Calculated properties

| Crystal | Symmetry | System | Theory | Remark | Result | observed |
|---|---|---|---|---|---|---|
| γ-Y2Si2O7 | P21/c | Zr on Y's site, in the growth that favours it most | r²SCAN with HSE06 band edges | - | E_form (EF at midgap) -0.35 eV | - |
| Ca2GeSe3 | Immm | - | r²SCAN+rVV10 | - | B/G 1.56; longitudinal acoustic velocity 4.91 km s⁻¹; shear sound velocity 2.89 km s⁻¹; Debye sound velocity vD 3.20 km s⁻¹; T_Debye 327 K; minimum lattice thermal conductivity 0.70 W/m·K | - |
| Al2As2InN(010) surface | Cm | 3.7 Å thick | LDA | - | surface IP 5.70 eV | - |
| amorphous Mo50Ni50 | - | - | r²SCAN | a learned potential made the glass; some cells are partly ordered | volumetric mass density 9.73 g/cm³ | - |
| Ge2Ir2NbV | Pm | - | r²SCAN | - | rigidity modulus 78.2 GPa; Young's modulus E 208 GPa; Poisson's ratio σ 0.33; crystal density 10.9 g/cm³; bulk modulus B 204 GPa; universal anisotropic index 0.30 | - |
| PbSSeSn | P21/m | - | HSE06 | doubtful | harmonic mean of the directional hole effective masses 0.157 m₀ | - |
| Cu2Y | Imma | - | B3LYP | - | unit-cell parameter a 4.300 angstrom; b 7.142 angstrom; unit cell dimension c 7.508 angstrom | a = 4.308, b = 6.891, c = 7.303 Å (diffraction, on the paper's own axes) |
| O4TeTi | Pna21 | - | r²SCANh | - | E_f -2.10 eV per atom | - |
| ScHf3Se8 | C2/m | - | r²SCAN+rVV10 | - | single-layer thickness (outermost atoms, center to center) 3.18 angstrom; bulk layer spacing d 6.23 angstrom; shortest distance between atoms in adjacent layers 3.78 angstrom | - |
| MgGa2Se4 | I-4 | at 600 K | r²SCAN+rVV10 | - | phonon thermal conductivity (κph) 3.1 W/m·K; isotopically pure κph 3.2 W/m·K; lattice thermal conductivity κL for 100 nm grains 2.1 W/m·K; lattice thermal diffusivity 1.9 mm²/s; CV 1.62 MJ/(m³ K); heat-capacity-weighted anharmonic phonon linewidth as a percentage of frequency 1.9 | - |
| Pt2Sn3 | P63/mmc | Pb-on-Pt substitution, with 25% lead | SCAN | - | N(E) within ~0.4 eV of EF 0.354 states/eV per atom | - |
| KYP4O12 (potassium yttrium polyphosphate) | C2/c | - | the Bethe-Salpeter equation (on r²SCAN's bands) | - | Eb^BSE (lowest singlet exciton) 1.167 eV; singlet–triplet exchange splitting of the lowest exciton 40.6 meV; f_osc (first bright exciton, optimal polarization) 0.48 per nm³; first bright exciton's total oscillator strength 0.16 per nm³; energy difference ΔE between the first non-dark singlet state and the lowest singlet state 100 meV; energy of the first bright exciton relative to the lowest singlet exciton 392 meV | - |
| As4GaSr4 | P42/nmc | - | r²SCAN+rVV10 | - | rigidity modulus 23.9 GPa; Young's modulus E 61.2 GPa; Poisson's ratio σ 0.28; crystal density 4.59 g/cm³; bulk modulus B 46.7 GPa; universal anisotropic index 0.47 | - |
| hP12-WB2 | P63/mmc | - | r²SCAN | - | crystal density 12.45 g/cm³; energy above the convex hull of competing phases 34 meV atom⁻¹; cohesive energy of the solid 7.12 eV per atom; DOS(EF) 0.25 per eV per atom | WB2 (phase not stated): density 13 g/cm³ |
| Ba2AcAg5Se6 | C2/m | - | r²SCAN+rVV10 | - | occupied Ac 5f band center relative to the valence band maximum -2.11 eV; 4p orbital population per Se atom (occupied states) 5.0; occupied Se 4p band center relative to the valence band maximum -2.38 eV | - |
| Br3Cl3Li8O | R-3m | - | HSE06 | - | calculated minimum vertical gap between the valence and conduction bands 5.55 eV; calculated band-gap energy (incl. SOC) 5.40 eV; calculated min. direct gap (incl. SOC) 5.40 eV | - |
| Mg5Zr3 | I4/mmm | -3% biaxial strain parallel to (001) | EAM (force field) | - | cell volume per atom 20.8 Å³ per atom | - |
| MgGeF6 (magnesium hexafluorogermanate) | Fm-3m | conduction electrons | r²SCAN + spin-orbit coupling | - | thermopower S with 1e+18 carriers/cm³ at 300 K -428 μV/K; thermopower S with 1e+19 carriers/cm³ at 300 K -235 μV/K; thermopower S with 1e+20 carriers/cm³ at 300 K -81 μV/K | - |
| LaCm3O4Br4 | Amm2 | - | r²SCAN+rVV10 | - | Cm spin moment magnitude (with SOC) 6.17 μB | - |
| NbAu | P4/mmm | - | r²SCAN | - | unit-cell parameter a 2.880 angstrom; unit cell dimension c 4.192 angstrom; crystal density 13.85 g/cm³; mean nearest-neighbor separation 2.880 angstrom; shortest Nb–neighbor distance in the first coordination shell 2.880 angstrom; maximum distance from Nb to its first-shell neighbors 2.922 angstrom | - |
| Ga0.6875Al0.3125As/AlAs grown on GaAs(110) | - | - | HSE06 + spin-orbit coupling | - | conduction band step from Ga0.6875Al0.3125As to AlAs -0.153 eV; valence band step from AlAs to Ga0.6875Al0.3125As 0.403 eV; calculated bandgap of Ga0.6875Al0.3125As 1.719 eV; calculated bandgap of AlAs 1.969 eV | - |
| BrCa5Sb3 | P63/mcm | - | r²SCAN+rVV10 | - | average Bader volume of Ca 15.1 Å³; average Bader volume of Sb 50.3 Å³; average Bader volume of Br 30.3 Å³ | - |
| Cl6CsPuV | P312 | - | HSE06 | - | calculated band-gap energy 2.83 eV | - |
| CoHf2Mn3 | R-3m | - | r²SCAN | - | net magnetic moment μ 1.33 μ_B/atom | - |
| BiMnO4 | I41/amd | - | r²SCAN+U | - | density of states at the Fermi level with spin-orbit coupling 0.008 per eV per atom | - |
| Al5As4InP2 | P3m1 | under uniaxial strain of +2% in the [1-100] direction | HSE06 | - | cell volume per atom 23.1 Å³ per atom | - |
| LiCuIn2Te4 | I-42m | - | r²SCAN | - | harmonic mean of the directional hole effective masses 0.279 m₀ | - |
| NiPd4Pt3 | I4/mmm | - | r²SCAN | - | cell volume per atom 14.7 Å³ per atom | - |
| Cs2Y2ZrSe6 | C2/m | - | r²SCAN+rVV10 | - | B/G 1.70; longitudinal acoustic velocity 3.63 km s⁻¹; shear sound velocity 2.08 km s⁻¹; Debye sound velocity vD 2.31 km s⁻¹; T_Debye 215 K; minimum lattice thermal conductivity 0.42 W/m·K | - |
| a-SiMgBOxNy (Si:Mg:B = 68:22:10, O:N = 75:25) | - | - | r²SCAN+rVV10 | a learned potential made the glass | cv (harmonic, 500 K) 1.01 kJ/(kg K); cv (harmonic, 600 K) 1.08 kJ/(kg K) | - |
| MoSn2 | I4/mcm | - | r²SCAN | - | calculated band-gap energy 0.00 eV | - |
| Bi3FeO7 | P21 | - | r²SCAN+U | - | separation of the two highest valence bands in the VBM spin channel 0.32 eV | - |